Formula & Symmetry & System & Functional & Result & lab value \\
\hline
Ti7Fe16AlSi8 & Fm-3m & - & r2SCAN & ρ 6.87 g/cm³; formation energy ΔE_cp relative to the most competing phases 11 meV/atom; cohesive energy 5.12 eV/atom; D(E_F) 0.33 per eV per atom & - \\
AgPb3 & Pm-3m & - & PW91 & density of states N(E) averaged over approximately E_F ± 0.4 eV 0.419 states/eV per atom & - \\
BeCr2S4 & Fd-3m & - & r2SCAN & ρ 3.53 g/cm³; formation energy ΔE_cp relative to the most competing phases -9 meV/atom; cohesive energy 4.33 eV/atom & - \\
rock-salt magnesium oxide & - & - & r2SCAN & mean atomic volume 9.2 Å^3/atom & volume 9.34 Å³/atom (296 K, diffraction) \\
Sr2GaTaO6 (strontium gallium tantalate) & I4/m & - & LDA & calculated E_gap 4.07 eV & - \\
η-Ti3N2 & R-3m & - & r2SCAN & ΔH_f -1.67 eV/atom & - \\
KNaMgTe2 & C2/m & - & PBE & ΔH_f -0.98 eV/atom & - \\
Rb3Co2O5 & Cm & - & r²SCAN+U & calculated min. direct gap 1.63 eV & - \\
LiCaFeAs2 & Cmc21 & - & r2SCAN & formation energy ΔE_cp relative to the most competing phases 29 meV/atom & - \\
TiSiC2 & P-4m2 & +2% biaxial strain in the (110) plane & PBEsol & mean atomic volume 11.7 Å^3/atom & - \\
BiGaN2 & P-4m2 & - & PBEsol & wavenumber of the lowest-lying optical phonon at the Brillouin zone centre (negative if imaginary) 117.9 cm-1 & - \\
AlBNP & P3m1 & -1.5% uniaxial strain along [1-100] & HSE06 & calculated direct gap E_g,dir 2.134 eV & - \\